Simulation summary

Calculations on C₆H₄ClN₃ (P-1) with rVV10 yield a lattice parameter a of 6.308 Å, a unit cell dimension b of 7.037 Å, a lattice parameter c of 7.924 Å, a crystallographic density Dx of 1.751 g cm⁻³ and an average nearest-neighbor distance of 1.228 Å. In experiments on it, a = 6.376, b = 7.08, c = 7.992 Å (single crystal, 100 K, single-crystal diffraction, on the paper's own axes).
Calculations on Ca2SF2 (P-3m1) (at 300 K) with r2SCAN yield a frequency ω at which the normalized cumulative κL of 100 nm grains reaches 50% of 124 1/cm and a frequency ω at which the normalized cumulative κL of 100 nm grains reaches 90% of 239 1/cm.
With r2SCAN, we obtain for a neutral manganese antisite on the vanadium site (14-fold site) in Mn₄WV₃ (Pmmm) (supercell of 32 atoms) (remark: doubtful) a mean outward relaxation of the nearest neighbours around the defect of 0.011 Å and a largest displacement of a host atom of 0.058 Å.
Calculations on Al₄Nb₂La (I4/mmm) with r2SCAN yield a volume of 19.4 Å3/atom.
Calculations on CH₅NTeZn (Pbca) with r²SCAN + spin-orbit coupling yield a SOC-induced valence-band spin splitting of 0.00 meV, a linear spin-splitting coefficient for holes of 0.00 eV Å, a spin splitting ΔCB of 0.00 meV and a spin-splitting parameter α of the conduction band of 0.00 eV Å.
Calculations on a film of CdSnP₂(100) [I-42d] on MgGeAs₂(100) [I-42d], coincidence cell 2 with r²SCAN+rVV10 with dielectric-dependent hybrid r²SCAN band edges (remark: not checked against measurements) yield a valence-band edge of CdSnP₂ above that of MgGeAs₂ of 0.02 eV and a conduction-band edge of CdSnP₂ above that of MgGeAs₂ of -0.38 eV.
Calculations on Cu₂Ni₆N (Fm-3m) with r2SCAN yield a C11 of 278 GPa, a C12 of 185 GPa and a C44 of 95.3 GPa.
Calculations on K3CdZn2F9 (P-3m1) with r2SCAN yield an energy separation between the two highest valence bands of 0.00 eV.
Calculations on CrNdB₄ (Pbam) with r2SCAN yield a C44 of 202 GPa, a C55 of 201 GPa and a C66 of 190 GPa.
With r²SCAN+rVV10, we obtain for Fm-3m ThGe(100) on I-42d ZnSnSb2(100) a shortest nearest-neighbor distance across the interface of 2.47 Å and an interface dipole potential of -0.35 eV.
With HSE06, we obtain for Rb2AgCrS4 (Fddd) a theoretical electronic band gap of 1.29 eV.
Calculations on HfLu₄Ge₂O₁₂ (Pmmn) with HSE06 yield a theoretical minimum direct energy gap of 5.98 eV, a theoretical fundamental gap including spin–orbit effects of 5.93 eV, a crystallographic density Dx of 9.06 g cm⁻³ and an E_hull (compound itself excluded from the hull) of 7 meV atom⁻¹.
With HSE06+BSE, we obtain for C3BrN (P21/m) (at 8 GPa) a ground-state direct-exciton binding energy of 0.991 eV, an EX (lowest bright state) of 3.003 eV and an index of refraction at 589 nm (excitons included) of 2.400.
Calculations on Sr vacancy in Sr(OH)2 (Pnma) (in the growth that favours it most) with r²SCAN with HSE06 band edges (remark: further charges may be stable) yield a formation energy with the Fermi level at midgap of 1.75 eV.
With r2SCAN, we obtain for SrAg2GeS2Se2 (P1) (-1% biaxial strain in the (010) plane) a lattice parameter a of 6.867 Å, a unit cell dimension b of 7.230 Å, a lattice parameter c of 7.769 Å, a crystallographic density Dx of 5.150 g cm⁻³, an average nearest-neighbor distance of 2.438 Å and a minimum distance from S to its nearest neighbors of 2.220 Å.
Calculations on oxygen-site nitrogen in rubidium niobate (P4mm) (Wyckoff position 2c at (0.5, 0, 0.6), growth conditions giving the defect its lowest formation energy) with r²SCAN with HSE06 band edges yield a formation energy E_f of the defect with charge +2 for a Fermi level at the top of the valence band of -0.02 eV, a formation energy E_f of the defect with charge 0 for a Fermi level at the top of the valence band of 2.17 eV and a formation energy E_f of the defect with charge -1 for a Fermi level at the top of the valence band of 3.69 eV.